Calculated properties

We ran r²SCAN on tetragonal Hf2SiP3 (#115) and found that its formation energy is -0.93 eV per atom. In the lab, SiSe2 (Ibam) shows a volume of 28.25 Å³/atom (diffraction). We ran DFT-LDA on cubic silicon diselenide (#205) and found that its cell volume per atom is 18.9 Å³/atom. We ran r2SCAN shifted to the HSE06 gap on monoclinic Ag2Co2NpS6 (#12) and found that its static refractive index n(0) is 3.49, its high-frequency dielectric constant is 12.2, its refractive index at a wavelength of 589 nm is 4.27, its double refraction at long wavelengths is 0.530, its double refraction for 589 nm light is 1.074 and its photon energy hν at the 1 per micron onset of direct absorption is 1.62 eV. When orthorhombic FrTaB2O6 (#31) is calculated with r²SCAN, the hull distance is 0.0 meV per atom, the D_calc is 5.86 g/cm^3 and the formation enthalpy with spin-orbit coupling is -2.771 eV per atom. When cubic Cs2KPuI6 (#225) is calculated with r2SCAN+rVV10, the nearest-neighbour Pu–I distance is 3.06 Å, the nearest-neighbour K–I distance is 3.27 Å and the nearest-neighbour Cs–I distance is 4.47 Å. We ran DD-RSH-CAM on samarium-site vanadium in rhombohedral RbSmO2 (#166) (remark: further charges may be stable; 4f levels left out) and found that its (+2/+1) double donor level below the conduction band is 4.39 eV, its (+1/0) donor level above the valence band is 3.07 eV, its (+1/0) donor level below the conduction band is 3.45 eV, its (0/−1) acceptor level above the valence band is 4.87 eV and its (0/−1) acceptor level below the conduction band is 1.65 eV. We ran r2SCAN+rVV10 shifted to the HSE06 gap on monoclinic Rb2MgThSe4 (#10) and found that its static refractive index n(0) is 2.26, its high-frequency dielectric constant is 5.11, its refractive index at a wavelength of 589 nm is 2.40, its double refraction at long wavelengths is 0.110, its double refraction for 589 nm light is 0.152 and its photon energy hν at the 1 per micron onset of direct absorption is 3.21 eV. When AuTeO4 (P21/c) is calculated with r²SCAN, the cell volume per atom is 12.1 Å³/atom. When tetragonal Sc2TiInN (#123) is calculated with r²SCAN, the CIE L* is 77, the CIE 1976 a* coordinate is -2, the colour coordinate b* is 0.00 and the C* (CIELAB color) is 2. When monoclinic CaAu2Sn3 (#12) is calculated with HSE, the theoretical electronic band gap is 0.00 eV. We ran r2SCAN+rVV10 on orthorhombic BeSnN2 (#26) and found that its D_calc is 5.90 g/cm^3 and its energy of cohesion is 4.76 eV per atom. We ran r²SCAN on orthorhombic CaAu2Ge (#62) and found that its reflectance at a wavelength of 450 nm is 53 %, its reflectance at a wavelength of 550 nm is 45 %, its reflectance at a wavelength of 633 nm is 43 % and its reflectance at a wavelength of 650 nm is 45 %. We ran r²SCAN on monoclinic Cu2B2SeS3 (#5) and found that its elastic shear modulus is 64.3 GPa, its modulus of elasticity is 163 GPa, its Poisson's ratio σ is 0.27, its D_calc is 4.57 g/cm^3, its bulk modulus is 116 GPa and its universal anisotropy index A^U is 0.56. When CaZrO3 (100) (Pnma) covered by Si3Ge (112) (P-4m2) [diamond structure (110)] is calculated with r2SCAN+rVV10, the ideal work of separation (W_sep) is 1.97 J/m², the smallest cross-interface atomic separation is 1.70 Å and the interface dipole Δ is 1.77 eV. When NaMn2AcF8 (I-4) is calculated with r2SCAN+U, the cell volume per atom is 14.4 Å³/atom. We ran r²SCAN on orthorhombic dicobalt carbide (#58) and found that its mean on-site force constant Φii of Co is 223 N/m and its mean on-site force constant Φii of C is 259 N/m.